Computed values

Formula & Space group & System & Theory & Result \\
\hline
AlCaLiN2 & No. 14 & pH: 7 & a Pourbaix diagram (r²SCAN, with tabulated energies of ions and oxides) & ΔG_pbx (pH 7, 1.23 V) 3.26 eV atom⁻¹; fraction of atoms, not counting oxygen and hydrogen, that pass into solution or the gas phase at pH 7 and a potential of 1.23 V 80 % \\
cubic BZO & - & pH: 7 & a Pourbaix diagram (r²SCAN, with tabulated energies of ions and oxides) & ΔG_pbx (pH 7, 1.23 V) 0.23 eV atom⁻¹; fraction of atoms, not counting oxygen and hydrogen, that pass into solution or the gas phase at pH 7 and a potential of 1.23 V 50 %; volume ratio of oxygen-containing solid products to the parent phase at pH 7 and 1.23 V 0.5 \\